DFT results

The (10-11) facet of hexagonal CaNi5 (P6/mmm, #191) (a half layer of Ni termination above Ni and CaNi2) was studied in r²SCAN, where its outer atoms move out from slab middle (Ni) equals -0.11 Å.

Within r2SCAN+rVV10, tetragonal CsMg4P3 (P4/mmm, #123) is found to have an electron mass (in the ab plane) of 0.35 m_e and an electron mass (along c) of 0.42 m_e.

Within r²SCAN, cubic MgVRuRh (F-43m, #216) is found to have an electrons per atom (filled shells, V 3d) of 3.8, a band centre from the Fermi level (filled shells, V 3d) of -2.70 eV, an electrons per atom (filled shells, Ru 4d) of 7.6, a band centre from the Fermi level (filled shells, Ru 4d) of -2.71 eV, an electrons per atom (filled shells, Rh 4d) of 8.4 and a band centre from the Fermi level (filled shells, Rh 4d) of -3.36 eV.

trigonal ZrPt4Se8Te2 (P3m1, #156) (at the lattice parameters of VPt4Se8Te2) was studied in rVV10, where its bulk modulus equals 60 GPa.

Within r2SCAN + spin-orbit coupling, electron transport in monoclinic Sr6SbP3 (P21/m, #11) (remark: The undoped crystal's own electrons and holes change the coefficient by 10 μV/K or more up to 10¹⁸ per cm³ at 900 K, and the second set's often at heavier doping and lower temperature too. Those values hang on the gap, and on giving electrons and holes the same relaxation time. r2SCAN usually makes a gap too narrow. HSE06 gives these bands a gap of 1.28 eV) is found to have a Seebeck coefficient at 900 K (doping 1e+18 per cm³) of -558 μV/K, a Seebeck coefficient at 900 K (doping 1e+19 per cm³) of -513 μV/K, a Seebeck coefficient at 900 K (doping 1e+20 per cm³) of -320 μV/K and a Seebeck coefficient at 900 K (doping 1e+21 per cm³) of -134 μV/K.

Within HSE06, orthorhombic CaNb2O4 (Pbcm, #57) is found to have a computed least direct gap of 2.37 eV and a computed band gap with spin-orbit coupling of 2.10 eV.

ilmenite-type manganese metagermanate (-1% equibiaxial strain in (0001)) was studied in PBEsol, where its volume equals 10.4 Å³/atom. In the lab, unstrained MnGeO3 (Pbca) shows a volume of 12.20 Å³/atom (diffraction).

rhombohedral LiDySe2 (R-3m, #166) was studied in r²SCAN, where its vibrational free energy (50 K) equals 25 meV/atom, its vibrational free energy (100 K) equals 20 meV/atom, its vibrational free energy (200 K) equals -2 meV/atom, its vibrational free energy (298 K) equals -36 meV/atom, its vibrational free energy (600 K) equals -183 meV/atom and its vibrational free energy (1000 K) equals -438 meV/atom.